Values from experiment

| formula | volume of the unit cell [Å³], lab-measured |
|---|---|
| ErTa7O19 (P-6c2, Z = 2, 293 K, powder XRD) | 661.4 |
| K2Mg(NH2BH3)4 (I41/a, Z = 4) | 1251 |
| YbAlB4 (Pbam, 24 atoms per cell, single crystal, 298 K, single-crystal X-ray diffraction) | 238.2 |
| UMn2Si2 (ThCr2Si2 type, I4/mmm, Z = 2) | 158.2 |
| In2Sb2H16C4S7N2 (C2/c, 132 atoms per cell, 296 K, diffraction) | 1932 |
| C9H9CuIN3 (P-1, 46 atoms per cell, 100 K, diffraction) | 521.1 |
| Mo2C (Mo2C type, pseudohexagonal, P-3m1, 3 atoms per cell) | 36.91 |
| La3Re2O10 (C2/m, Z = 2, diffraction) | 399.3 |
| V2Pb2Se2O11 (P-1, Z = 2, 293 K, diffraction) | 477.4 |
| EuCu4P3 (P4/mmm, Z = 1, 293 K, diffraction) | 122.5 |
| TiH2 (γ, face-centred cubic, Fm-3m, 12 atoms per cell) | 88.72 |
| Lu6MoO12 (R-3, hexagonal axes, 57 atoms per cell, powder X-ray diffraction) | 727.5 |
| C9H10NO2S (P-1, 46 atoms per cell, 293 K, diffraction) | 462.5 |
| In2CaS4 (spinel structure, Fd-3m, Z = 8) | 1260 |
| YPd2Sn (MnCu2Al type, Fm-3m, Z = 4) | 301 |
| BeS (ZnS type, F-43m, 8 atoms per cell) | 115.5 |